PBEsol+DMFT predicts that Zn4CuRh3 (space group #63) has an electronic specific heat coefficient of 4.880 mJ/(mol K²).

PBEsol+DMFT predicts that Al5Cr (space group #189) has an electronic specific heat coefficient of 28.512 mJ/(mol K²).

PBEsol+DMFT predicts that Zn3Pd2Ti (110) (space group #99) (thickness t = 9.0 Å) has an electronic specific heat coefficient of 18.174 mJ/(mol K²).

PBEsol+DMFT predicts that RuNbO4 (space group P-421m) has an electronic specific heat coefficient of 12.846 mJ/(mol K²).

PBEsol+DMFT gives NiAuO2 (space group #166) an electronic specific heat coefficient of 28.224 mJ/(mol K²).

PBEsol+DMFT predicts that TiKTe2 (space group #160) has an electronic specific heat coefficient of 26.836 mJ/(mol K²).

PBEsol+DMFT predicts that La4NiPt3Si4 (space group C2) (at 1.5 GPa) has an electronic specific heat coefficient of 20.04 mJ/(mol K²).

PBEsol+DMFT predicts that Ru2LiB2 (space group #127) has an electronic specific heat coefficient of 6.860 mJ/(mol K²).

PBEsol+DMFT gives Rh2SrBaO6 (space group #156) ((0001) biaxial strain, ε = +2.4%) an electronic specific heat coefficient of 21.25 mJ/(mol K²).

PBEsol+DMFT gives V2SbS (space group #160) an electronic specific heat coefficient of 19.632 mJ/(mol K²).

PBEsol+DMFT gives Ga4NiCo2Ir (space group #166) an electronic specific heat coefficient of 38.208 mJ/(mol K²).

PBEsol+DMFT gives CoZrAs (space group #129) (constrained to the ZrIrAs lattice) an electronic specific heat coefficient of 11.100 mJ/(mol K²).

PBEsol+DMFT gives TiWSi (space group #59) an electronic specific heat coefficient of 4.170 mJ/(mol K²).

PBEsol+DMFT gives Au3Pd4V (space group #69) (-3% biaxial strain in (001), no Poisson relaxation) an electronic specific heat coefficient of 63.144 mJ/(mol K²).

PBEsol+DMFT gives Co2IrZr3 (space group #164) (remark: not the ground state) an electronic specific heat coefficient of 28.044 mJ/(mol K²).

PBEsol+DMFT predicts that WVC2 (space group #44) has an electronic specific heat coefficient of 10.120 mJ/(mol K²).

PBEsol+DMFT predicts that FeNaP (space group #129) (at 3 GPa) has an electronic specific heat coefficient of 3.642 mJ/(mol K²).

PBEsol+DMFT gives CuMnY2Si4 (space group #38) (constrained to the La2MnCuSi4 lattice) an electronic specific heat coefficient of 46.896 mJ/(mol K²).

PBEsol+DMFT predicts that NiS (space group R-3m) has an electronic specific heat coefficient of 4.052 mJ/(mol K²). Experiment gives NiS (nickel arsenide structure, P63/mmc) a Sommerfeld coefficient of 7.12 mJ/(mol K²) (metallic phase stabilised by non-stoichiometry).

PBEsol+DMFT predicts that Ir3W2Nb (space group #123) has an electronic specific heat coefficient of 8.334 mJ/(mol K²).

PBEsol+DMFT gives LiSmPd2P2 (space group P-3m1) (-2.4% uniaxial strain along [1-100]) an electronic specific heat coefficient of 6.390 mJ/(mol K²).

PBEsol+DMFT gives GaNiTi4N2 (space group #187) an electronic specific heat coefficient of 15.968 mJ/(mol K²).

PBEsol+DMFT gives L12 Ir3Nb (uniaxial strain ε = +2% along [111]) an electronic specific heat coefficient of 3.548 mJ/(mol K²).

PBEsol+DMFT predicts that iron (Fe) (space group #225) has an electronic specific heat coefficient of 7.403 mJ/(mol K²). Experiment gives Fe (bcc, Im-3m) a Sommerfeld coefficient of 5 mJ/(mol K²).

PBEsol+DMFT gives IrMo (space group #123) an electronic specific heat coefficient of 2.708 mJ/(mol K²).

PBEsol+DMFT gives Ti3S5Te (space group P31m) an electronic specific heat coefficient of 3.006 mJ/(mol K²).

PBEsol+DMFT gives TiReSe4 (space group P2/m) an electronic specific heat coefficient of 8.670 mJ/(mol K²).

PBEsol+DMFT predicts that ZrV2S4Te2 (space group #164) (constrained to the Hf2ZrS4Te2 lattice) has an electronic specific heat coefficient of 116.01 mJ/(mol K²).

PBEsol+DMFT predicts that Ru2BaGe2 (space group #70) has an electronic specific heat coefficient of 3.930 mJ/(mol K²).

PBEsol+DMFT gives MoAs (space group P-6m2) an electronic specific heat coefficient of 2.424 mJ/(mol K²).

PBEsol+DMFT gives LaRuSi3 (space group Fmm2) an electronic specific heat coefficient of 4.240 mJ/(mol K²). When LaRuSi3 (I4mm) is measured, the Sommerfeld coefficient is 6.5 mJ/(mol K²) (at a low temperature, by relaxation calorimetry, on a polycrystal).

PBEsol+DMFT predicts that C49 titanium disilicide (TiSi2) (space group #63) ((100) biaxial strain, ε = -1%) has an electronic specific heat coefficient of 1.866 mJ/(mol K²). Measurements on TiSi2 (Fddd) find a Sommerfeld coefficient of 3.36 mJ/(mol K²) (from 1.6 to 22 K, from the heat capacity, on a single crystal).